Within r2SCAN+U, Na2MnFe2(PO4)3 (space group C2/c) is found to have an average atomic basin volume of sodium from Bader analysis of 8.6 Å3, an average atomic basin volume of manganese from Bader analysis of 10.4 Å3, an average atomic basin volume of iron from Bader analysis of 8.4 Å3, an average atomic basin volume of phosphorus from Bader analysis of 2.7 Å3 and an average atomic basin volume of oxygen from Bader analysis of 14.1 Å3. Within DFT (r2SCAN), orthorhombic Hf$_2$Ni$_3$Si$_4$ (space group Cmce) is found to have a C$_{44}$ of 93.6 GPa, a C$_{55}$ of 116 GPa and a C$_{66}$ of 92.0 GPa. Conduction electrons in rhombohedral ZrS$_2$ (space group R-3m) was studied in r2SCAN + spin-orbit coupling (remark: The undoped crystal's own electrons and holes change the coefficient by 10 μV/K or more up to 10¹⁸ per cm³ at 900 K, and the second set's often at heavier doping and lower temperature too. Those values hang on the gap, and on giving electrons and holes the same relaxation time. r2SCAN usually makes a gap too narrow. HSE06 gives these bands a gap of 1.62 eV), where its Seebeck coefficient at 900 K and a carrier concentration of 1e+18 cm⁻³ equals -643 uV/K, its Seebeck coefficient at 900 K and a carrier concentration of 1e+19 cm⁻³ equals -521 uV/K, its Seebeck coefficient at 900 K and a carrier concentration of 1e+20 cm⁻³ equals -326 uV/K and its Seebeck coefficient at 900 K and a carrier concentration of 1e+21 cm⁻³ equals -151 uV/K. Within DFT (r2SCAN), cubic Y$_7$Al (space group Fm-3m) is found to have a g(E$_F$) of 0.69 per eV per atom. a tetragonal Ga$_2$AsP(100) [zincblende (110)]/tetragonal CuInSe$_2$(110) stack was studied in r2SCAN+rVV10 (remark: not checked against measurements), where its barrier height for holes going from Ga$_2$AsP to CuInSe$_2$ equals -0.29 eV and its barrier height for electrons going from CuInSe$_2$ to Ga$_2$AsP equals 1.09 eV. Within HSE06 + spin-orbit coupling, hexagonal Zr$_2$SbP (space group P6$_3$/mmc) is found to have a Seebeck coefficient along a at zero doping and T = 300 K of -22 uV/K, a Seebeck coefficient along a at zero doping and T = 600 K of -23 uV/K, a Seebeck coefficient along a at zero doping and T = 900 K of -17 uV/K, an intrinsic Seebeck coefficient along the c axis at room temperature of -25 uV/K, an intrinsic Seebeck coefficient along the c axis at 600 K of -34 uV/K and an intrinsic Seebeck coefficient along the c axis at 900 K of -36 uV/K. Within DFT (r2SCAN), CsYCr2O8 (space group P-3m1) is found to have a shortest Cr–O distance of 1.60 angstrom, a shortest Y–O distance of 2.24 angstrom and a shortest Cs–O distance of 3.26 angstrom. cubic ReO$_3$ (100) (space group Pm-3m) (top layer half a plane of O, then ReO$_2$) was studied in DFT (r2SCAN), where its surface energy equals 0.9 J m-2. Within DFT (r2SCAN), tetragonal SrTaRh$_2$ (space group P4/mmm) is found to have a lightness (L*) of 74, a CIELAB red-green coordinate a* of -1, a CIELAB b* of 0.00 and a CIELAB chroma of 1. orthorhombic ZnSbF$_7$ (space group Imma) was studied in DFT (r2SCAN), where its α$_e$ equals 5.18, its conduction-band polaron binding energy equals 210 meV, its polaronic electron mass equals 3.2 m0, its hole–LO-phonon Fröhlich coupling α$_h$ equals 8.93 and its mean energy of the longitudinal polar phonons equals 38 meV. orthorhombic CaMg$_5$Ta$_2$O$_2$N$_6$ (space group Imm2) was studied in DFT (r2SCAN), where its net spin moment equals 0.0 μB/atom. Within revPBE+D3, green phase BaGd$_2$CuO$_5$ is found to have a formation enthalpy of -2.6 eV atom⁻¹. Within r2SCAN+rVV10, trigonal MgCr$_2$S$_4$ (space group P-3m1) is found to have a conduction-band density-of-states effective mass of 4.6 m0, an effective density of states for electrons at room temperature of 2.5e+20 cm⁻³, an energy difference from the first conduction band to the next with the same spin of 0.00 eV, a spin splitting between the conduction band edges of 0.45 eV, an effective mass of a hole (m*$_h$) of 1.8 m0 and a hole density-of-states effective mass of 3.3 m0. Within DFT (r2SCAN), monoclinic Ce$_4$Y$_{11}$S$_{22}$ (space group C2/m) is found to have a net spin moment of 0.0 μB/atom. Within DFT (r2SCAN), monoclinic CoPdSb$_4$ (space group P2/m) (remark: metallic, and in good metals electrons carry most of the heat) is found to have a B/G of 2.08, a longitudinal sound velocity of 4.47 km/s, a shear sound velocity of 2.42 km/s, a Debye sound velocity v$_D$ of 2.70 km/s, a Debye temperature θ$_D$ of 287 K and a lower limit of lattice thermal conductivity of 0.66 W/m·K. When GaS (3-layer polytype, R-3m) is measured, the band gap is 2.55 eV (film, room-temperature photoluminescence). A tellurium atom occupying a sulfur lattice site in rhombohedral GaS (space group R-3m) (1/26 substitution) was studied in HSE06+D3(BJ), where its computed largest energy gap near the Fermi level equals 2.434 eV and its computed E$_{gap}$ (HOMO-LUMO) equals 2.434 eV. monoclinic Ba$_2$YbAg$_5$S$_6$ (space group C2/m) was studied in DFT (r2SCAN), where its net spin moment equals 0.1 μB/atom. Within r2SCAN+rVV10, monoclinic CsRb$_3$In$_2$I$_6$ (space group C2/m) is found to have an energy above the convex hull of 46 meV atom⁻¹, an E$_{coh}$ of 2.72 eV atom⁻¹, a mass density of 4.02 g/cm³ and a ΔH$_f$ (incl. SOC) of -1.269 eV atom⁻¹. Within hybrid DFT (HSE06), AgAuGa2Se4 (space group I-4) is found to have a computed bandgap of 0.8 eV. Within DFT (r2SCAN), BaZr4Si2 (space group P42/mnm) (remark: the magnetic order is undecided) is found to have a net spin moment of 0.0 μB/atom. Within DFT (r2SCAN), tetragonal Mn$_2$Co$_2$RhIrAl$_2$ (space group P-4m2) is found to have a magnitude of the Mn spin magnetic moment with spin-orbit coupling of 3.24 μB, a magnitude of the Co spin magnetic moment with spin-orbit coupling of 1.17 μB, a magnitude of the Rh spin magnetic moment with spin-orbit coupling of 0.24 μB and a spin contribution to the total magnetic moment with SOC of 8.48 μB per formula unit. Within DFT (r2SCAN), tetragonal Ba$_2$Mg$_3$InGe$_4$ (space group P-4m2) is found to have a Fermi-level DOS projected onto Ba 5d orbitals (per eV per Ba atom) of 0.11, a Fermi-level DOS projected onto In 5s orbitals (per eV per In atom) of 0.13, a Fermi-level DOS projected onto In 5p orbitals (per eV per In atom) of 0.084, a Fermi-level DOS projected onto Ge 4s orbitals (per eV per Ge atom) of 0.026 and a Fermi-level DOS projected onto Ge 4p orbitals (per eV per Ge atom) of 0.19. Within DFT (r2SCAN), hexagonal ScZnGa (space group P-6m2) is found to have a ρλ along the worst axis of 12.7 ×10⁻¹⁶ Ω m² and a spin polarization of the current of -7 %. trigonal MgPd$_2$Al$_2$ (space group P-3m1) was studied in DFT (r2SCAN), where its volume-normalised absorption cross-section of a small spherical particle in water over 400–700 nm equals 29 μm²/μm³ and its volume-normalised absorption cross-section of a small spherical particle in water over 700–1350 nm equals 5.1 μm²/μm³. monoclinic Tl$_3$HSe$_2$O$_8$ (space group C2/m) was studied in DFT (r2SCAN), where its Bader partial charge averaged over Tl sites equals 0.86 e, its Bader partial charge averaged over H sites equals 0.64 e, its Bader partial charge averaged over Se sites equals 2.91 e and its Bader partial charge averaged over O sites equals -1.13 e. monoclinic InTi$_3$Te$_6$ (space group P2$_1$/m) was studied in r2SCAN+rVV10, where its Bader partial charge averaged over In sites equals 0.60 e, its Bader partial charge averaged over Ti sites equals 1.46 e and its Bader partial charge averaged over Te sites equals -0.83 e. In the lab, C10H4Br2N4S4 (P21/c) shows a volume of 15.41 Å³/atom (296 K, diffraction). Within rVV10, C10H4Br2N4S4 (space group P21/c) is found to have a volume of 15 Å3/atom. A sulfur atom occupying an oxygen lattice site in beta-TeO$_2$ (space group Pbca) (multiplicity 8, Wyckoff letter c, fractional position 0.21, 0.08, 0.67) was studied in r2SCAN+rVV10 with HSE06 band edges (remark: further charges may be stable), where its zero-phonon line for electron capture in charge state +2 equals 2.13 eV, its structural relaxation energy after a defect of charge +2 captures an electron equals 1.14 eV, its ⟨ħω⟩ (e⁻ capture, initial q = +2) equals 46 meV, its classical CC-diagram barrier to nonradiative electron trapping by a defect of charge +2 equals 0.21 eV, its emission maximum assuming radiative electron capture by a center of charge +2 equals 0.99 eV and its full width at half maximum of the emission band at room temperature for electron capture at charge +2 equals 0.64 eV. Tellurium on the gallium site in tetragonal Ga$_2$TeS$_2$ (space group I4$_1$md) (in the growth environment that most promotes this defect) was studied in r2SCAN+rVV10 with HSE06 band edges (remark: further charges may be stable), where its formation energy at the VBM for charge state -3 equals 7.65 eV. Within hybrid DFT (HSE06), monoclinic Na$_2$CuPt$_2$O$_6$ (space group C2/m) is found to have a maximum absolute local magnetic moment on Cu (atomic-sphere integration) of 0.76 μB. rhombohedral RbKV$_2$Cl$_8$ (space group R-3) was studied in r2SCAN+U+rVV10, where its depth of the opposite-spin VBM below the overall VBM equals 1.70 eV and its onset of opposite-spin states above the bottom of the conduction band equals 0.88 eV. Cu5Au6Ge (space group Cmmm) was studied in DFT (r2SCAN), where its unscreened free-carrier plasma energy ħω_p equals 6.58 eV, its unscreened plasma energy (minimum over polarisation directions) equals 6.29 eV, its plasmonic figure of merit −ε′/ε″ at 633 nm equals 1.3, its solar absorptance of an opaque sample equals 24 %, its visible light transmittance of a 10 nm film equals 36 % and its hyperbolic spectral bandwidth Δ(ħω) equals 0.00 eV.